* Na₂BaFeO₅ in P4/nmm, No. 129: r²SCAN+U density 4.39 g/cc
* 3C-carborundum, uniaxial strain ε = -2% along [110]: DFT-PBEsol electron effective mass 0.29 m_e; vs experimental value: unstrained SiC (zincblende, F-43m): electron mass = 0.31 m_e
* hexagonal cadmium(II) selenide, at p = 2 GPa: DFT-PBEsol lowest ω_opt(Γ) (< 0 if imaginary) 24.72 1/cm
* Ba₂PtCu in P6₃/mmc, No. 194: DFT-PBEsol total magnetic moment per atom 0.0 Bohr magnetons per atom
* Ag₂CuRu in P3m1, No. 156, keeping the Ag₂CuAl lattice: rev-vdW-DF2 (remark: doubtful) highest spin magnetic moment among all atomic sites 0.605 μB
* Mg₂Au in Pnma, No. 62: r²SCAN, from the optical spectrum intraband plasma energy ħω_p 7.02 eV
* ScZr in P4/mmm: r²SCAN with the coupling to phonons Sommerfeld constant γ from r2SCAN 10.21 mJ/(mol K²)
* body-centered cubic molybdenum: revPBE cell volume per atom 16 A^3/atom; vs experimental value: volume = 15.57 Å³/atom (diffraction)
* Zr7Mn2Te2 in Imm2: DFT-r2SCAN G 45 GPa, Young's modulus (Y) 117 GPa
* InBi in P4/nmm: vdW-DF3-opt2 total magnetic moment per atom 0.0 Bohr magnetons per atom
* CsCrCl3 in C2/c: r²SCAN+U cell volume per atom 29 A^3/atom; vs experimental value: CsCrCl3 (P63mc): volume = 28.38 Å³/atom (diffraction)
* Sc₂BC₂ in I4/mmm, No. 139: r²SCAN+rVV10 total magnetic moment per atom 0.0 Bohr magnetons per atom
* NaMnIO₆ in P312, No. 149: r²SCAN+U density 4.46 g/cc, energy relative to competing phases -39 meV atom⁻¹
* HfTaTc in I4mm, No. 107: DFT-r2SCAN cell volume per atom 18 A^3/atom
* beta-brass (CuZn) in Pm3̄m, No. 221, at p = 12 GPa: DFT-r2SCAN mean Fermi velocity ⟨vF⟩ 14.19 10⁵ m/s, orientationally averaged unscreened plasma frequency 10.13 eV, orientation-averaged ρλ product 6.846 10⁻¹⁶ Ω m²
* AlBNAs in R3m, No. 160, -2% (0001) biaxial strain: revPBE cell volume per atom 12 A^3/atom
* FeOCl-type zirconium nitride bromide: rVV10 hole eff. mass (directional harmonic avg.) 0.736 m_e
* cadmium titanium oxide in Imma, No. 74: DFT (LDA) cell volume per atom 11 A^3/atom; vs experimental value: CdTiO3 (Pna21): volume = 11.03 Å³/atom (diffraction)
* Ag₂CuMnO₄ in C2/m, No. 12: DFT-PBE density 6.60 g/cc, energy relative to competing phases -2 meV atom⁻¹, cohesive energy of the solid 3.95 eV/atom
* bismuth copper oxytelluride in P4/nmm, No. 129: DFT-HSE06 total magnetic moment per atom 0.0 Bohr magnetons per atom
* rock-salt barium monotelluride: HSEsol cell volume per atom 42 A^3/atom; vs experimental value: volume = 42.62 Å³/atom (diffraction)
* Na₄CaP₆O₁₈ in C2/c, No. 15: DFT-r2SCAN total magnetic moment per atom 0.0 Bohr magnetons per atom
* Ta₂Mo₂CN in I4̄m2, No. 119: DFT-PBEsol lowest ω_opt(Γ) (< 0 if imaginary) 147.3 1/cm, basal-plane resistivity due to electron-phonon scattering at 300 K 28.08 uOhm cm, phonon resistivity ρph parallel to c at T = 300 K 27.74 uOhm cm, electron-phonon coupling constant λ 0.470, electronic mean free path ℓ at 300 K 4.665 nm
* CsNaAu2S2 in Cmme: r²SCAN+rVV10 total magnetic moment per atom 0.0 Bohr magnetons per atom